Calculations on cobalt(II) telluride (CoTe) in P63/mmc (double counting: fixed, kelvin: 600) with PBEsol+DMFT at 600 K with a fixed double counting yield a proportion of states on the magnetic ions at the poorer edge of the DMFT band gap, defined as 0 if the gap is absent or set by a broad band of 0.00 % and a DMFT average long-lived local moment per Co atom of 0.70 μB. Calculations on Np2OF8 in Immm with r2SCAN+rVV10 yield an effective mass of electrons along the crystallographic a axis of 47 m_0. With hybrid DFT (HSE06), we obtain for Ga4PBi2Sb in R3m a calculated VBM–CBM gap of 0.0 eV. Calculations on tantalum(110) (Im-3m) deposited on magnesium boron nitride (10-10) (P63/mmc) with r2SCAN+rVV10 yield a shortest interfacial contact distance of 1.94 Å and an interface dipole (ID) of 2.25 eV. Calculations on 1T-TiSeS with r2SCAN+rVV10 yield an average net Bader charge per Ti atom of 1.78 e, an average net Bader charge per Se atom of -0.80 e and an average net Bader charge per S atom of -0.97 e. Calculations on ordered Hf0.5Zr0.5As in P63mc with DFT (r2SCAN) yield a lightness in the CIE L*a*b* color space of 75, a CIE 1976 a* coordinate of 3, a b* coordinate in CIELAB colour space of 11 and a chroma in the CIE L*a*b* colour space of 11. With DFT (r2SCAN), we obtain for Sc3Ir3Ge2Si in P-62m a bare conduction-electron plasma energy E_p of 4.36 eV, a lowest bare plasma energy over all polarisations of 1.64 eV, a lowest plasmon energy of 19.73 eV, a fraction of incident sunlight absorbed by an opaque specimen of 46 %, a VLT (10 nm film) of 34 % and a width of the photon-energy range with hyperbolic dispersion of 0.48 eV. Calculations on Ba3Mn2IrO9 (10-14) in R-3m (2 O termination above Ba, from the bulk band edges) with hybrid DFT (HSE06) yield a valence band maximum below the vacuum level of 5.0 eV. With r2SCAN+rVV10, we obtain for AgCuZnSiTe4 in I-4 an electron band mass of 0.18 m_0. With r2SCAN with HSE06 band edges, we obtain for a fluorine-on-oxygen substitution (FO) in CNAS (Ca3Al3NbSi2O14) (2d site at (1/3, 2/3, 0.78), at the chemical potential limit minimizing the defect formation energy) (remark: further charges may be stable) a formation energy (E_F = E_g/2) of -0.27 eV. Calculations on Y10Ge3Te3 in P-62m with DFT (r2SCAN) yield a mean atoms-in-molecules (AIM) basin volume for Y of 20.1 Å³, a mean atoms-in-molecules (AIM) basin volume for Ge of 35.4 Å³ and a mean atoms-in-molecules (AIM) basin volume for Te of 37.0 Å³. With r2SCAN+rVV10, we obtain for Na3Sr3GaP4 in P63mc (absolute temperature 600 K) a frequency at 50% cumulative lattice thermal conductivity of 38 1/cm and a frequency at 90% cumulative lattice thermal conductivity of 115 1/cm. As measured, LaC2 (I4/mmm) has a band gap of 0 eV (tI6 (CaC2 type), a metal, no gap). Calculations on tetragonal LaC2 in I4/mmm with DFT (r2SCAN) yield a calculated VBM–CBM gap of 0.0 eV. Calculations on trimolybdenum silicide on indium phosphide (001) with DFT (r2SCAN) yield an interface energy per unit area of 0.97 J m⁻². With r2SCAN+rVV10, we obtain for GaSn4Se6 in Cc a principal component of the electric field gradient at the gallium site of 4.14 ×10²¹ V/m², an asymmetry parameter η of the Ga EFG tensor of 0.68, a Ga NQCC (absolute value) of 17.1 MHz and a highest zero-field quadrupole resonance frequency of the Ga nuclei of 9.20 MHz. With r2SCAN+U, we obtain for Ni2Ti3V(PO4)6 in P1 a second-order elastic constant C24 of -7.2 GPa, a second-order elastic constant C25 of -1.4 GPa, a second-order elastic constant C26 of -20.9 GPa, a second-order elastic constant C34 of -13.8 GPa, a second-order elastic constant C35 of -16.7 GPa and a second-order elastic constant C36 of -7.9 GPa. With SevenNet-l3i5 (machine-learned potential), we obtain for tin telluride (SnTe) in P63/mmc (from an initial WZ structure) a ΔE relative to the NiAs-type structure of 75.88 meV atom⁻¹. Calculations on Li substituting for Al in Pt3Al in I4/mcm (25% Li) with DFT (PBEsol) yield a density of states N(E) averaged over approximately E_F ± 0.4 eV of 0.650 states/eV per atom. With DFT (r2SCAN), we obtain for Ti3Cu2Zn in P2/m a copper site moment of 0.07 μB. With hybrid DFT (HSE06), we obtain for neutral copper on the magnesium site (CuMg) in Mg3Y3IrAgCu in P3 (27-site supercell, all Δμ = 0 relative to the elemental phases) (remark: doubtful: it includes the strain energy of another functional's geometry) a defect formation enthalpy ΔH_f of 0.3 eV. Calculations on a film with its surfaces parallel to the (10-10) planes of Sc2Co3Al (thickness ≈ 9 Å, indices referred to the ordered cell, Fe substituted for the outermost Co) with DFT (r2SCAN) yield a density of states N(E) averaged over approximately E_F ± 0.2 eV of 0.741 states/eV per atom, a degree of spin polarisation around E_F of -23.56 % and a maximum site-projected spin moment of 2.803 μB. Calculations on BaSbAsO6 in P312 with DFT (r2SCAN) yield a root-mean-square displacement of Ba along one axis at 298 K of 0.092 Å, a root-mean-square displacement of Sb along one axis at 298 K of 0.068 Å, a root-mean-square displacement of As along one axis at 298 K of 0.069 Å and a root-mean-square displacement of O along one axis at 298 K of 0.088 Å. Calculations on Pt on Ga's site in amorphous Ga2O3 (mean over sites, Fermi level at the valence band's top, against fcc Pt and α-Ga) with DFT (r2SCAN) (remark: the same calculation in HSE06 failed its lab check; a learned potential made the glass) yield a formation energy for q = +1 of 3.59 eV, a formation energy for q = 0 of 5.02 eV, a formation energy for q = -1 of 6.83 eV, a formation energy for q = -2 of 10.12 eV and a formation energy for q = -3 of 13.05 eV. Experiment gives unstrained BiNbO4 (P-1) a band gap of 3.36 eV (powder, diffuse reflectance). Calculations on bismuth niobate (BiNbO4) in C2/c (under biaxial strain of +2% in the (001) plane, other dimensions fixed) with hybrid DFT (HSE06) yield a calculated minimum direct band gap of 4.016 eV.